Simulation summary

According to optB86b-vdW, BiTaMo2S6 in C2/m has a net magnetization of 0.00 μB/atom. At the r2SCAN level, CsLiMoO4 in I-4 shows a net magnetization of 0.00 μB/atom. At the r2SCAN level, HfZrO2Se2 in R3m shows a net magnetization of 0.00 μB/atom. At the r2SCAN level, ordered Mg0.5Zn0.5P in P4/mmm shows a net magnetization of 0.00 μB/atom. At the PBE level, KCrTe2 in P-3m1 shows a net magnetization of 0.00 μB/atom. According to r2SCAN, Al2V2Re2O15 in R-3m has a net magnetization of 0.00 μB/atom. At the PBEsol level, V3Sb2 in R-3m shows a net magnetization of 0.00 μB/atom. At the r2SCAN+rVV10 level, Hg2SiTe4 in I-4 shows a net magnetization of 0.00 μB/atom. According to r2SCAN, MoAlSi in Fdd2 has a net magnetization of 0.00 μB/atom. At the r2SCAN level, Na12BeTe3F8 in I-43m shows a net magnetization of 0.00 μB/atom. At the r2SCAN+rVV10 level, CsBaCl3 in I4/mcm shows a net magnetization of 0.00 μB/atom. At the PBEsol level, Ba2PdTe4 in Immm shows a net magnetization of 0.00 μB/atom. At the HSE06 level, beryllium carbonate (BeCO3) in Ama2 shows a net magnetization of 0.00 μB/atom. At the HSEsol level, K2SbCl6 in P-1 shows a net magnetization of 0.00 μB/atom. According to r2SCAN+U, Li4MnCrO6 in C2 (remark: the magnetic order is undecided) has a net magnetization of 0.00 μB/atom. At the r2SCAN level, Rb2Te3 in Immm shows a net magnetization of 0.00 μB/atom. According to r2SCAN, MgIr2Ga in Fm-3m has a net magnetization of 0.00 μB/atom. At the r2SCAN level, Li2MgBi in F-43m (remark: the magnetic order is undecided) shows a net magnetization of 0.20 μB/atom. At the r2SCAN level, GdNiO3 in R-3c (remark: the magnetic order is undecided) shows a net magnetization of 1.60 μB/atom. In experiments on GdNiO3 (Pnma), the saturation moment per atom is 1.5 μB (powder, in a saturating field, 2 K, magnetization to 14 T). According to r2SCAN, α-Zr2N2S has a net magnetization of 0.00 μB/atom. According to r2SCAN+U, LiFeMoO4 in Imma has a net magnetization of 0.43 μB/atom. According to HSE06, GeSi in P63mc has a net magnetization of 0.00 μB/atom. According to r2SCAN, GaTaO3 in R-3 has a net magnetization of 0.00 μB/atom. According to r2SCAN+rVV10, K2SrO2 in P-3m1 has a net magnetization of 0.00 μB/atom.